compound; symmetry; theory; ΔEf [eV atom⁻¹]; observed
Cs2Mg2SbBi; P4mm; vdW-DF; -0.7; -
RhSc3B2; Pmmm; DFT (r2SCAN); -0.7; -
InNi6Zr; P4/mmm; DFT (r2SCAN); -0.2; -
alpha-MnAs; P63/mmc; DFT (r2SCAN); -0.5; formation enthalpy = -56.91 kJ/mol (powder)